Laboratory data

LiPt2 (Fd-3m, 24 atoms per cell, diffraction) | measured | unit cell volume 439 Å³
Th3Bi4 (Th3P4 type, I-43d, 28 atoms per cell) | measured | unit cell volume 873.7 Å³
P4S9 (Ia-3, Z = 16, diffraction) | measured | unit cell volume 5452 Å³
Cu2P2O7 (C2/m, 22 atoms per cell, diffraction) | measured | unit cell volume 240 Å³
PrCd3 (Fm-3m, 16 atoms per cell, powder X-ray diffraction) | measured | unit cell volume 373.5 Å³
CoFeMnSn (alloy, F-43m, 16 atoms per cell, 300 K, powder XRD) | measured | unit cell volume 216.2 Å³
C14H18Cl2N2Pd (P-1, 37 atoms per cell, 296 K, diffraction) | measured | unit cell volume 391.1 Å³
YMnO3 (P63cm, 30 atoms per cell, polycrystal, X-ray diffraction) | measured | unit cell volume 373 Å³
Y8H15C3ClO25 (P63, Z = 2, 296 K, diffraction) | measured | unit cell volume 1149 Å³
SnO2 (P42/mnm, 6 atoms per cell, powder, Guinier X-ray diffraction) | measured | unit cell volume 71.51 Å³
NaNdTe2 (alpha-NaFeO2 type, rhombohedral, R-3m, hexagonal axes, Z = 3, 300 K, synchrotron powder XRD) | measured | unit cell volume 395.7 Å³
Ba2GaGeN (P21/m, 10 atoms per cell, diffraction) | measured | unit cell volume 269 Å³
AuCd (trigonal, P31m, Z = 9, 298 K, X-ray diffraction) | measured | unit cell volume 329.8 Å³
SnPd3 (Pm-3m, 4 atoms per cell, polycrystal, powder XRD) | measured | unit cell volume 62.76 Å³
GdSnPt2 (P63/mmc, 8 atoms per cell, diffraction) | measured | unit cell volume 161.2 Å³
CdNiH8C6S6N8 (P21/c, Z = 2, 90 K, diffraction) | measured | unit cell volume 901.4 Å³